1. GaZn6Ir2 (C2/m): r²SCAN absorptive part of the interband relative permittivity at 0.5 eV 48, absorptive part of the interband relative permittivity at 0.75 eV 44, absorptive part of the interband relative permittivity at 1 eV 30, absorptive part of the interband relative permittivity at 1.25 eV 18, absorptive part of the interband relative permittivity at 1.5 eV 13, absorptive part of the interband relative permittivity at 2 eV 16
2. AgPt2Mg8 (Imm2): r²SCAN DOS at EF 0.35 per eV per atom
3. Ag5Pt2 (C2/m): r²SCAN average QTAIM charge of Pt -0.38 e, average QTAIM charge of Ag 0.15 e
4. AgSc2Si2 (P4/mbm): PET-OMAD-S (machine-learned potential) lowest Γ-point phonon frequency excluding acoustic modes (imaginary reported as negative) 75.48 cm-1
5. Li2CrO4·2H2O (P212121): r²SCAN average QTAIM charge of Li 0.91 e, average QTAIM charge of Cr 2.20 e, average QTAIM charge of O -1.08 e, average QTAIM charge of H 0.62 e
6. IrBa2O4 (P2/m): PBEsol+SOC DOS within ~0.2 eV of EF 0.588 states/eV per atom, maximum local spin moment 0.230 μB, largest orbital moment magnitude on any atom 0.075 μB; vs experimental value: IrBa2O4 (I4/mmm): ordered moment = 0.34 μB (for Ir, muon spin rotation)
7. MnCuKCl5 (C2/c): r2SCAN+U+rVV10 electron occupation of the 3p subshell per potassium atom 6.0, centroid of the occupied K 3p PDOS (E_VBM = 0) -12.27 eV, electron occupation of the 3d subshell per copper atom 9.4, centroid of the occupied Cu 3d PDOS (E_VBM = 0) -2.35 eV, electron occupation of the 3d subshell per manganese atom 5.2, centroid of the occupied Mn 3d PDOS (E_VBM = 0) -3.42 eV
8. AgGeSb (P63mc): LDA (remark: without LO-TO splitting) ω_max(Γ) 152 cm-1
9. Tl2RbIF2 (P21/m): r2SCAN+rVV10 shifted to the HSE06 gap threshold energy for direct absorption of 1 per micrometer 3.87 eV, theoretical optical absorption onset relative to Eg 0.28 eV, threshold energy for direct absorption of 10 per micrometer 3.99 eV, α at 589 nm (direct transitions only) 0.00 per μm, ideal solar conversion efficiency of a 0.5 micron thick PV cell without phonon-assisted absorption 0.1 %
10. MnSn3(PO4)4 (Pm): HSE largest sphere-integrated Mn moment magnitude 4.23 μB
11. orthorhombic vanadium pentoxide (Pmmn): r2SCAN+rVV10 powder d_eff 0.00 pm/V, maximum SHG coefficient d for parallel pump and harmonic polarizations 0.00 pm/V
12. Ga2CuLiTe4 (I-4), neutral Cu-site vacancy (VCu), Cu-rich: r2SCAN+rVV10 E_form 0.47 eV
13. yttrium carbodiimide (C2/m), Mg on the Y site (MgY): r2SCAN with HSE06 band edges (remark: further charges may be stable) no. of unpaired e⁻ (charge 0) 1, no. of unpaired e⁻ (charge -1) 0.00
14. CrSiAsO (P4/nmm): r²SCAN mass density 3.97 g/cm³
15. Au2AgSr2 (Immm): r²SCAN small-sphere absorption in water over the 400–700 nm range 33 μm²/μm³, small-sphere absorption in water over the 700–1350 nm range 7.8 μm²/μm³
16. Ti2MgC (R3m): HSE (remark: doubtful: it includes the strain energy of another functional's geometry) ΔEf -0.56 eV per atom
17. orthorhombic Cu$_2$O$_3$ (copper(III) oxide) (Fdd2, #43), Ho-on-Cu substitution, in equilibrium with the phases into which the crystal would decompose: r2SCAN with HSE06 band edges formation energy for EF in the middle of the band gap 1.41 eV
18. Zr2Ge2As (Amm2): r²SCAN bulk modulus B0 109 GPa
19. MnOF (Pm): r2SCAN+U ΔEf -2.35 eV per atom
20. LaK2RbBr6 (R3), -1% biaxial strain in the (0001) plane: MACE-MPA-0+D3(BJ) (machine-learned potential) atomic volume 40.6 Å³/atom
21. SrBi5O9 (P1): r2SCAN+rVV10 bulk modulus B0 61 GPa
22. RhPd8Cu2 (C2/m): r²SCAN net spin moment 0.25 μB per atom
23. O3-VNaS2 (R-3m): r²SCAN square root of the per-axis mean-square displacement (MSD) of Na at 0 K 0.068 Å, square root of the per-axis mean-square displacement (MSD) of V at 0 K 0.047 Å, square root of the per-axis mean-square displacement (MSD) of S at 0 K 0.051 Å
24. Lu4Ba3O9 (R3): r²SCAN static εr 27.9
25. Ni23AsSi8 (P4/mmm): HSE DOS within ~0.4 eV of EF 0.366 states/eV per atom
26. silicon diselenide(100) (I-42d): r2SCAN+rVV10 surface formation energy 0.81 J m⁻²
27. YBiFe6B8O24 (P2), neutral O-site vacancy (VO), O-rich: r2SCAN+U E_form 3.65 eV
28. Bi3Mg4Rb (P4/mmm): r2SCAN+D4 atomic volume 32.4 Å³/atom
29. NbS2 (R-3m), sheet, 2 layers: rev-vdW-DF2 cleavage energy 0.40 J m⁻²
30. La6AgGa5 (Immm): r²SCAN Ag-site Vzz 0.78 ×10²¹ V/m², electric field gradient asymmetry η at the silver nucleus 0.04
31. HgAg2SiS4 (I-42m): r²SCAN square of the largest thickness-shear coupling factor k 6.5 %, maximum e31,f of a clamped film 0.49 C m⁻², maximum energy harvesting figure of merit 2.1 GPa
32. Pd2MoGe3 (Pmc21): r²SCAN small-sphere absorption in water over the 400–700 nm range 10 μm²/μm³, small-sphere absorption in water over the 700–1350 nm range 4.2 μm²/μm³